Calculated properties

* CuHf2O5 (copper hafnium oxide) (space group P-1): r²SCAN calculated band gap 1.57 eV
* VSbS4 (space group C2/m): HSE06 calculated band gap 1.21 eV
* Al4SiC4 (space group P6_3mc): HSE06 calculated band gap 1.05 eV; vs experiment: band gap = 2.4 eV (hexagonal, single crystal, UV-Vis-NIR transmittance)
* KCuSbBr6 (space group C2): HSE06 calculated band gap 1.37 eV
* LiHfIrSn intermetallic (space group F-43m): r²SCAN calculated band gap 1.95 eV
* LaTaO4 (space group Cmc21), +1.5% biaxial strain in the (100) plane: DD-RSH-CAM calculated band gap 6.30 eV
* hexagonal LiO, P63/mmc before relaxation: rSCAN calculated band gap 2.72 eV; vs experiment: optical gap = 3.0 eV (powder, 295 K, UV/Vis diffuse reflectance)
* Fe4Al3Ge (space group P4/mmm): WC calculated band gap 0.00 eV
* Sc3CoGa intermetallic (space group Fmmm): r²SCAN calculated band gap 0.00 eV
* Ca2Pd6Si3 (calcium palladium silicide) (space group P-62m): r²SCAN calculated band gap 0.00 eV
* Ba3Ta4O12 (barium tantalum oxide) (space group Im-3m): HSE06 calculated band gap 0.00 eV
* PbV6O11 (lead vanadium oxide) (space group Cc): HSE06 calculated band gap 1.63 eV
* PdAuCu intermetallic (space group I4mm), at the lattice parameters of PdAuAg: HSE06 calculated band gap 0.00 eV
* Sb2Se3 (space group P2_1/m): PBEsol+D3(BJ) calculated band gap 0.20 eV; vs experiment: Sb2Se3 (Pnma): band gap = 1.2 eV (300 K)
* CdReO4Cl (space group C2/m): HSE06 calculated band gap 4.35 eV
* NbWS4 (niobium tungsten sulfide) (space group Pmma): r2SCAN+rVV10 calculated band gap 0.00 eV